Computed values

Q: What does HSE06+BSE give for ordered Ga0.5Al0.5N in P4/nmm?
A: The refractive index at 589 nm including excitonic effects is 2.479.

Task: estimate the HSE06+BSE result for Ba2BiTaO6 in C2/m (+2% uniaxial deformation along [001], cell otherwise fixed).
Answer: refractive index at 589 nm including excitonic effects 2.467

Q: What does HSE06+BSE give for Zn2Ga3AlO8 in R-3m (-3% biaxial strain parallel to (0001))?
A: The refractive index at 589 nm including excitonic effects is 1.897.

Task: estimate the G0W0+BSE result for SrTe in P6_3/mmc (-2.4% uniaxial deformation along [11-20]).
Answer: refractive index at 589 nm including excitonic effects 2.567
Experiment gives unstrained SrTe (Fm-3m) a refractive index of 2.408 (at 589 nm).

Q: What does HSE06+BSE give for Sr2LuAsO6 in Fm-3m?
A: The refractive index at 589 nm including excitonic effects is 2.046.

Q: What does G0W0+BSE give for Li2H6PtO6 in P-3 (-1.5% biaxial strain parallel to (0001))?
A: The refractive index at 589 nm including excitonic effects is 1.824.

Q: What does G0W0+BSE give for vacancy-ordered double perovskite Rb2PtCl6?
A: The refractive index at 589 nm including excitonic effects is 1.841.
In experiments on it, the refractive index is 1.817 (powder, at 589 nm, grain immersion in white light).

Task: estimate the HSE06+BSE result for AgMgRhH6 in F-43m (constrained to the NaMgRhH6 lattice).
Answer: refractive index at 589 nm including excitonic effects 2.546

Q: What does HSE06+BSE give for HfPtSi in F-43m (at 7.5 gigapascals)?
A: The refractive index at 589 nm including excitonic effects is 4.381.

Task: estimate the G0W0+BSE result for Ga2Hf2O7 in C2/m.
Answer: refractive index at 589 nm including excitonic effects 1.994

Task: estimate the HSE06+BSE result for Rb3RhH6 in Fm-3m (at 3 gigapascals).
Answer: refractive index at 589 nm including excitonic effects 2.023